## Ta1 W3 (Pm-3n)
DFT (r2SCAN) results
density: 18.16 g/cm³
mean distance to the nearest neighbour: 2.634 Å
lattice constant a: 5.116 Å
mean distance from the Ta site to its 12 nearest neighbours: 2.860 Å

## pseudowollastonite-type SrSiO3, pH: 7
a Pourbaix diagram (r²SCAN, with tabulated energies of ions and oxides) results
driving force to decompose in water at pH 7 and 1.23 V: 0.16 eV per atom
share of its atoms other than O and H that dissolve or leave as gas at pH 7 and 1.23 V: 100 %
volume of the solids with oxygen that it turns into at pH 7 and 1.23 V, over its own: 0.0

## Ag1 Rb1 Te2 Zn1 (Cmme)
r²SCAN+rVV10 results
electrons per atom (filled shells, Rb 4p): 6.0
band centre from the valence band top (filled shells, Rb 4p): -11.53 eV
electrons per atom (filled shells, Ag 4d): 9.9
band centre from the valence band top (filled shells, Ag 4d): -3.69 eV
electrons per atom (filled shells, Zn 3d): 10
band centre from the valence band top (filled shells, Zn 3d): -6.78 eV

## Hf1 Pd2 Sc1 (Fm-3m)
DFT (r2SCAN) results
states at the Fermi level per eV per atom of its element (Sc 3d): 0.88
states at the Fermi level per eV per atom of its element (Hf 5d): 1.18
states at the Fermi level per eV per atom of its element (Pd 4d): 0.27

## S2 Se3 (Cc)
r²SCAN+rVV10 and r²SCAN results
remark: signs depend on the cell's orientation
piezoelectric stress coefficient (e11): -0.06 C/m²
piezoelectric stress coefficient (e12): -0.03 C/m²
piezoelectric stress coefficient (e13): -0.04 C/m²
piezoelectric stress coefficient (e15): -0.02 C/m²
piezoelectric stress coefficient (e24): -0.02 C/m²
piezoelectric stress coefficient (e26): -0.01 C/m²

## alpha-Na2MgPb
DFT (r2SCAN) results
rms displacement along one axis at 0 K (Na): 0.079 Å
rms displacement along one axis at 0 K (Mg): 0.069 Å
rms displacement along one axis at 0 K (Pb): 0.039 Å

## B1 Co2 (I4/mcm)
DFT (r2SCAN) results
spin polarisation at Fermi level: -46 %

## Ni2Se3S (C2/m), C2/m order with 33% unlike pairs
r²SCAN+D3(BJ) results
density: 6.200 g/cm³
mean distance to the nearest neighbour: 2.325 Å
lattice constant a: 11.52 Å
lattice constant b: 3.496 Å
lattice constant c: 11.51 Å
β of the conventional cell: 116.7 °

## Bi1 Pd2 Tb5 (I4/mcm), (001) surface plane
DFT (r2SCAN) results
adsorption energy of whole H2S in r2SCAN: -0.83 eV

## Ge2 K2 O7 Zr1 (C2/c), aluminum atom occupying a germanium lattice site
r²SCAN with HSE06 band edges results
remark: further charges may be stable
emission width at 300 K (electron capture at charge 0): 0.78 eV

## Pd6Cu5S (Immm)
DFT (r2SCAN) results
interband ε2 (0.5 eV): 70
interband ε2 (0.75 eV): 59
interband ε2 (1 eV): 47
interband ε2 (1.25 eV): 37
interband ε2 (1.5 eV): 30
interband ε2 (2 eV): 19

## Im-3m Cr(111) on P21/m V2O5(001)
r²SCAN+rVV10 with HSE06 band edges results
remark: this method failed a lab check: a barrier's change between two metals on one substrate
electron barrier: 0.285 eV
hole barrier: 2.55 eV